First-principles data

Task: estimate the r2SCAN+rVV10 result for a self-trapped hole (STH) in orthorhombic Cd2MgSSe2 (Cmc2_1) (remark: no self-trapped carrier was found).
Answer: polaron self-trapping energy 0.00 eV

Q: What does DFT-PBEsol give for monoclinic HfS6Se2Sn3 (C2/m)?
A: The atomic volume is 24 A^3/atom.

Task: estimate the r2SCAN+rVV10 with independent particles and HSE06's gap, at long wavelengths result for trigonal H2MgTe2 (P-3m1).
Answer: Δn(ω→0) in the IPA 0.060 and index of refraction n(λ → ∞) at the independent-particle level 2.28

Task: estimate the r2SCAN+rVV10 shifted to the HSE06 gap result for monoclinic HgC2NH8Br3 (P2_1/m).
Answer: refractive index for 589 nm light polarised parallel to the b-axis 1.81, 589 nm index of refraction with vibration direction approximately normal to (100) 1.87 and principal index of refraction at λ = 589 nm with vibration direction 6° from c 1.96

Task: estimate the DFT-r2SCAN result for HfNi2ZnSb2 (I-42d).
Answer: solar absorptance αs (opaque) 52 %, light transmittance τv of a 10 nm layer 21 %, bandwidth of hyperbolic dispersion 0.00 eV and mean imaginary part of the interband dielectric function from 800 to 2500 nm 12

Q: What does r2SCAN+rVV10 give for monoclinic C6H6N2O (P2_1/c)?
A: The atomic volume is 9 A^3/atom.
Experimentally, C6H6N2O (P21/c) has a volume of 9.32 Å³/atom (90 K, diffraction).

Q: What does r2SCAN+SOC give for n-type conduction in high-temperature monoclinic BiO4P?
A: The S at carrier concentration 1e+18 cm⁻³ and T = 900 K is -800 μV/K, the S at carrier concentration 1e+19 cm⁻³ and T = 900 K is -602 μV/K, the S at carrier concentration 1e+20 cm⁻³ and T = 900 K is -403 μV/K and the S at carrier concentration 1e+21 cm⁻³ and T = 900 K is -205 μV/K.

Task: estimate the DFT-r2SCAN result for orthorhombic AgAu3Ca4 (Pmm2).
Answer: main component Vzz of the EFG tensor at Ag 6.18 ×10²¹ V/m² and EFG asymmetry (Ag) 0.66

Task: estimate the DFT-r2SCAN result for cubic B12Ho (Fm-3m).
Answer: free-carrier plasma frequency 5.4 eV, rms Fermi velocity 1.11 ×10⁶ m/s, density of states at the Fermi level for both spins 0.07 per eV per atom, λe-ph 0.29, electron–phonon transport coupling constant λtr 0.32 and energy below which phonons contribute 50% of the transport coupling constant λtr 38 meV

Q: What does r2SCAN+D3(BJ) give for monoclinic ordered GaTe0.75Se0.25 (Pm) ([100]–[010] shear strain: +4.5%)?
A: The wavenumber of the lowest-lying optical phonon at the Brillouin zone centre (negative if imaginary) is 49.02 cm⁻¹.

Q: What does DFT (LDA) give for rhombohedral ordered IrAsTe0.25S0.75 (R3)?
A: The computed Eg^dir is 1.529 eV.

Task: estimate the DFT-r2SCAN result for trigonal CuPtRh (P3m1).
Answer: atomic volume 14 A^3/atom

Task: estimate the DFT-r2SCAN result for rhombohedral Cd3Tl3Zr (R3m) ((2,2) superlattice).
Answer: crystallographic density Dx 9.686 g/cm³, mean NN distance 3.041 Å, a-axis lattice constant 6.339 Å, c 30.79 Å, average nearest-neighbor distance around Tl (CN = 10) 3.193 Å and average nearest-neighbor distance around Cd (CN = 10) 3.130 Å

Task: estimate the DFT-r2SCAN result for MoNi2Zn (P4/mmm).
Answer: compression modulus 209 GPa

Q: What does DFT-r2SCAN give for Hg2Zn2O2(SO4)2·H2O (Pbcm)?
A: The conduction-band density-of-states effective mass is 0.53 m0, the effective density of states in the conduction band at room temperature is 9.7e+18 cm^-3, the E_CB2 − E_CB1 is 0.28 eV, the hole effective mass mh* is 6.6 m0, the mdh* is 7.5 m0 and the Nv at room temperature is 5.2e+20 cm^-3.

Q: What does r2SCAN+SOC give for orthorhombic Fe5Ni6Rh (Cmmm)?
A: The magnetic polarization J (spin only) is 1.70 T.

Task: estimate the r2SCAN+rVV10 result for rhombohedral ordered Na0.5Li0.5SnBr1.5Cl1.5 (R3).
Answer: hydrostatic charge constant (dh) 57.9 pC/N, algebraically smallest principal piezoelectric strain constant under a polar-axis field 16.4 pC/N and max. thickness-shear k² 30.6 %

Q: What does HISS give for hexagonal AlC2 (P6/mmm) (in the AlB2 lattice)?
A: The wavenumber of the lowest-lying optical phonon at the Brillouin zone centre (negative if imaginary) is -1325 cm⁻¹.

Q: What does DFT-r2SCAN give for rhombohedral Ag3Al3Mg (R-3)?
A: The density of states at the Fermi energy is 0.24 per eV per atom.

Q: What does DFT-HSE06 give for Ag3Mn4ZrO12 (Im-3)?
A: The computed Eg is 0.0 eV.

Task: estimate the MS0 result for Ti2Mo (C2/m) (remark: doubtful: it includes the strain energy of another functional's geometry).
Answer: E_f -0.1 eV/atom

Task: estimate the r2SCAN+rVV10 result for orthorhombic As6Sn2Sr5 (Pbam) (for T = 300 K).
Answer: median group speed of heat-carrying modes in the direction of best heat conduction 1.4 km s⁻¹ and median lifetime of heat-carrying phonons along the direction of highest thermal conductivity 7.4 ps

Task: estimate the DFT-r2SCAN result for orthorhombic HfIrV (Imma).
Answer: average Bader volume of Hf 13.9 Å^3, average Bader volume of V 11.7 Å^3 and average Bader volume of Ir 22.8 Å^3

Task: estimate the r2SCAN+rVV10 result for triclinic C8H14Cl4O5Sn2 (P-1).
Answer: atomic volume 12 A^3/atom